Calculated properties

Calculations on O'3-NaNiO2 [C2/m] with PBE0, Reuss's bound, as under hydrostatic pressure yield a B_0 of 123 GPa. In experiments on it, the bulk modulus is 119.6 GPa (monoclinic Jahn-Teller distorted layered, 290 K, high-pressure neutron powder diffraction).
With r2SCAN, we obtain for Zr4Ru2N [Fd-3m] a B_0 of 186 GPa.
With r2SCAN, we obtain for TaRhAl5 [P4/mmm] (on the lattice of ZrRhAl5) a B_0 of 114 GPa.
Calculations on orthorhombic perovskite SmScO3 with r2SCAN yield a B_0 of 177 GPa.
Calculations on HfTaMnFe [F-43m] with r2SCAN yield a B_0 of 216 GPa.
With PBEsol, we obtain for Mg2HgZnS4 [P3m1] a B_0 of 62 GPa.
With PET-MAD-S 1.6 (machine-learned potential), we obtain for ZnMg3SeTe2S [Pm] a B_0 of 45 GPa.
Calculations on CaMg3Ag2 [P6/mmm] with r2SCAN yield a B_0 of 46 GPa.